Simulation summary

DFT-r2SCAN run on Nb2Ru5SiB2 in P4/mbm, interstitial H finished: H–host binding energy for a single guest atom = -0.29 eV, volume change on inserting one H atom = 2.7 Å³, change in total magnetization of the cell upon insertion of one H atom = 0.00 Bohr magnetons
HSE06 + SOC run on Ge2Sb2Se5 in P-3m1, no. 164, holes finished: thermoelectric power at 600 K and a carrier density of 1e+18 cm⁻³ = 420 μV K⁻¹, thermoelectric power at 600 K and a carrier density of 1e+19 cm⁻³ = 294 μV K⁻¹, thermoelectric power at 600 K and a carrier density of 1e+20 cm⁻³ = 184 μV K⁻¹
DFT-r2SCAN run on YCrOTe2 in C2/m, at 300 K finished: frequency below which phonons contribute 50% of κ_L = 56 cm^-1, frequency below which phonons contribute 90% of κ_L = 105 cm^-1
r2SCAN+rVV10 run on TlGaGeTe3 in Cmcm, no. 63 finished: D(E_F) = 0.015 per eV per atom
r2SCAN with HSE06 band edges run on orthorhombic Zr2WO4(PO4)2, niobium substitutional on zirconium (Nb_Zr) (remark: further charges may be stable) finished: zero-phonon line for hole capture in charge state 0 = 3.71 eV, relaxation energy for hole capture in charge state 0 = 0.84 eV, mean phonon energy of the q → q + 1 hole-capture transition with q = 0 = 107 meV, lower limit of the Huang-Rhys parameter for hole capture at q = 0 = 7.9, E_em (radiative h⁺ capture, initial charge 0) = 2.87 eV
r2SCAN+rVV10 run on SnO2–Ga2O3–In2O3 glass (60.1 mol% SnO2, 25.2 mol% Ga2O3, 14.7 mol% In2O3) (remark: a learned potential made the glass) finished: minimum thermal conductivity at 300 K (Cahill-Pohl model) = 0.96 W/m-K, high-T Cahill-Watson-Pohl minimum thermal conductivity = 1.1 W/m-K, longitudinal sound velocity = 5.20 km/s, transverse speed of sound = 2.64 km/s
DFT-r2SCAN run on AuSnIrS3 in Cmcm, no. 63, (0 1 1) face, S termination above S and SnS finished: vacuum work function = 5.3 eV
r2SCAN+rVV10 run on CaAu2F12 in P-4m2, no. 115 finished: calculated band gap E_g = 2.2 eV
DFT-r2SCAN run on SrCaAl in P4/nmm, no. 129 finished: lowest q = 0 optical phonon frequency ν_opt (minus sign if imaginary) = 75.39 cm^-1
r2SCAN+SOC run on UNi5 in F-43m, +1.5% biaxial strain in the (111) plane finished: strain energy = 5.641 meV/atom, average in-plane normal stress (+ tensile, − compressive) = 4.785 GPa
r2SCAN shifted to the HSE06 gap run on AgAlSnS4 in Imma finished: real part of the refractive index for E ∥ a at 589 nm = 2.75, refractive index n along [010] at λ = 589 nm = 2.88, index of refraction for c-polarized light (589 nm) = 2.83
r2SCAN+rVV10 run on WMoSe3S in P-6m2, no. 187, at 600 K finished: third-order force as a percentage of the second-order force for classical thermal displacements = 17, four-phonon percentage of the total scattering rate of heat-carrying phonons = 5, 100 × κ_C/(κ_P + κ_C) = 0.00
DFT-r2SCAN run on InTaSe2 in P-6m2, no. 187 finished: shear modulus G = 24 GPa, E = 61 GPa
DFT-r2SCAN run on LiSrAlF6 in P-31c finished: rms vibrational amplitude of lithium in the c direction at 298 K = 0.139 angstrom, rms vibrational amplitude of lithium in a direction perpendicular to c at 298 K = 0.116 angstrom, rms vibrational amplitude of strontium in the c direction at 298 K = 0.082 angstrom, rms vibrational amplitude of strontium in a direction perpendicular to c at 298 K = 0.106 angstrom, rms vibrational amplitude of aluminum in the c direction at 298 K = 0.096 angstrom, rms vibrational amplitude of aluminum in a direction perpendicular to c at 298 K = 0.088 angstrom
DFT-r2SCAN run on PtSi3As2 in P1, no. 1, at 300 K finished: phonon thermal conductivity (κ_ph) = 24 W/m-K, lattice thermal conductivity without isotope scattering = 24 W/m-K, lattice contribution to the thermal conductivity with 100 nm grains = 8.3 W/m-K, lattice contribution to the thermal diffusivity = 13 mm²/s, volumetric heat capacity at constant volume = 1.93 MJ/(m³ K), mode-heat-capacity-weighted average anharmonic linewidth as a percentage of frequency = 0.31
DFT-r2SCAN run on ScPS in P4/nmm, no. 129 finished: principal EFG component V_zz at the Sc site = 1.82 ×10²¹ V/m², electric field gradient asymmetry η at the scandium nucleus = 0.00, size of the Sc NMR quadrupolar coupling C_Q = 9.66 MHz, highest NQR transition frequency for Sc = 2.07 MHz, principal EFG component V_zz at the P site = -12.4 ×10²¹ V/m², electric field gradient asymmetry η at the phosphorus nucleus = 0.00
r2SCAN+rVV10 run on La5Se6 in C2/m, no. 12 (remark: metallic, and in good metals electrons carry most of the heat) finished: bulk-to-shear modulus ratio = 1.91, longitudinal sound velocity = 4.10 km/s, v_t = 2.28 km/s, Debye sound velocity v_D = 2.54 km/s, Debye temperature (Θ_D) = 242 K, κ_ph,min = 0.50 W/m-K
DFT-HSE06 run on TiTaWCu in F-43m, no. 216 finished: elastic stiffness constant C44 = 73.71 GPa, Poisson's ratio (Voigt–Reuss–Hill average) = 0.357, longitudinal wave speed c_L in a polycrystal = 4.694 km/s, isotropic aggregate V_S = 2.215 km/s, Debye characteristic temperature from elastic data = 296.8 K
DFT-r2SCAN run on TbMoO4F in P21/c finished: Fröhlich coupling constant α for electrons = 6.29, hole Fröhlich parameter α_h = 5.68, ⟨ħω_LO⟩ = 53 meV
DFT (LDA) run on Sn2Pb2GeSTe4 in Imm2, +1% biaxial strain in the (001) plane finished: calculated E_g^dir = 0.731 eV
PET-OMat-S+D3(BJ) (machine-learned potential) run on WSBr4 in P-1, no. 2 finished: average volume per atom = 29 Å³ per atom [experiment: WSBr4 (P21/c): volume 29.21 Å³/atom (diffraction)]
mBEEF run on Ba2SrIn in P4/mmm, no. 123 finished: average volume per atom = 51 Å³ per atom
DFT-PBEsol run on HfZrAuZn in P4mm, no. 99 finished: elastic stiffness constant C13 = 131.6 GPa, elastic stiffness constant C33 = 148.0 GPa, elastic stiffness constant C44 = 60.75 GPa, direction-averaged Drude plasma frequency = 3.498 eV, intraband plasma frequency ω_p (E ∥ ab) = 3.736 eV, Drude plasma frequency for light polarized along c = 2.964 eV
r2SCAN+rVV10 with HSE06 band edges run on ordered MgTe0.5Se0.5 in Cm, no. 8, lithium substitutional on magnesium (Li_Mg), site 2a at 0.75 0 0.21, in the growth that favours it most (remark: further charges may be stable) finished: E_f(q = 0, E_F = E_VBM) = 1.05 eV, E_f(q = -1, E_F = E_VBM) = 1.84 eV
r2SCAN+rVV10 run on Bi2Te3 in P-3m1, no. 164 finished: crystallographic density D_x = 7.46 g/cc, formation energy with respect to competing phases = -59 meV/atom, cohesive energy = 2.79 eV/atom [experiment: Bi2Te3 (R-3m): cohesive energy 2.34 eV per atom (heats of formation); Bi2Te3 (tetradymite, R-3m): density 7.73 g/cm³]
DFT-r2SCAN run on Ti3Al2O in P4132, no. 213 finished: CIELAB lightness L* = 77, CIELAB a* = 0.00, CIE 1976 b* coordinate = 2, C* (CIELAB color) = 2
r2SCAN+U run on PuGeF7 in P21, no. 4 finished: E_above_hull = 0.0 meV/atom, crystallographic density D_x = 5.74 g/cc
DFT-HSE06 run on BaLa2Y2O7 in P42/mnm, no. 136 finished: calculated band gap E_g = 5.2 eV
DFT-r2SCAN run on ThCr2Si2-type SmCo2P2 finished: crystallographic density D_x = 7.67 g/cc, formation energy with respect to competing phases = -15 meV/atom, electronic DOS g(E_F) = 0.32 per eV per atom
r2SCAN with HSE06 band edges run on Li3BS3 in Pnma, no. 62, phosphorus substitutional on sulfur (P_S), site 4c at 0.3 0.25 0.16, in the growth that favours it most finished: defect formation energy E^f for a mid-gap Fermi level = 2.61 eV
DFT-HSE06 run on BaZnSnS4 in Fdd2, Ni on Sn's site, site 16b at 0.07 0.38 0.29 (remark: further charges may be stable) finished: (+2/0) level relative to the valence band maximum = 0.34 eV, (+2/0) level's depth below the conduction band minimum = 3.07 eV, (0/-1) level relative to the valence band maximum = 0.96 eV, (0/-1) level's depth below the conduction band minimum = 2.46 eV, (-1/-2) level relative to the valence band maximum = 2.03 eV, (-1/-2) level's depth below the conduction band minimum = 1.38 eV
DFT-r2SCAN run on La2AgSn2 in P4/mbm, no. 127 finished: D(E_F) = 0.60 per eV per atom